Crystal & Symmetry & System & Theory & Remark & Volume [Å³ per atom] & measured \\
\hline
LiBeP & P4/nmm, No. 129 & - & rSCAN & - & 13.1 & volume = 13.15 Å³/atom (diffraction) \\
PtCu$_{5}$ & P4/mmm, No. 123 & - & MACE-MPA-0 (machine-learned potential) & doubtful: it relaxed to a cell whose proportions differ from the given one's by over 8% & 12.7 & - \\
Sc$_{3}$BCl$_{3}$ & Pm-3m, No. 221 & - & r²SCAN & - & 18.6 & - \\
Al$_{2}$PSb & P-4m2, No. 115 & +1.5% uniaxial strain along [001] & PET-OMAD-S (machine-learned potential) & - & 24.5 & - \\
ScBeC2 & Amm2 & - & r²SCAN & - & 9.8 & - \\
Sr$_{3}$ZrAs$_{2}$S$_{2}$ & R-3m, No. 166 & - & HSE & - & 26.1 & - \\
wurtzite indium monoantimonide & P6$_{3}$mc, No. 186 & started as wurtzite & r²SCAN+rVV10 & - & 34.8 & InSb (F-43m): volume = 33.85 Å³/atom (diffraction) \\
alpha-Sn & Fd-3m & - & DFT-LDA & - & 33.6 & volume = 34.19 Å³/atom (diffraction) \\
LuCo$_{2}$Cr$_{3}$S$_{8}$ & R-3m, No. 166 & - & r²SCAN & - & 18.4 & - \\
Sc$_{2}$Ni$_{3}$Si & P6$_{3}$/mmc, No. 194 & - & r²SCAN & - & 13.6 & - \\
rock-salt CaO & Fm-3m & at 10 GPa & PET-MAD-S 1.6 (machine-learned potential) & - & 12.8 & CaO (Fm-3m) at ambient pressure: volume = 13.95 Å³/atom (298 K, diffraction) \\
Na2AgCd2O2F3 & I4mm & - & r²SCAN & - & 13.2 & - \\
diamminenickel(II) iodide (Ni(NH$_{3}$)$_{2}$I$_{2}$) & Imm2, No. 44 & - & r²SCAN+rVV10 & - & 13.4 & - \\
Cs$_{2}$InAlH$_{6}$ & Fm-3m, No. 225 & - & GGA-PBE & - & 17.6 & - \\
Ti4TcSi2B & Ima2 & - & r²SCAN & - & 13.9 & - \\
Ba(SCN)2 & C2/m & - & r²SCAN & - & 22.6 & Ba(SCN)2 (C2/c): volume = 21.29 Å³/atom (diffraction) \\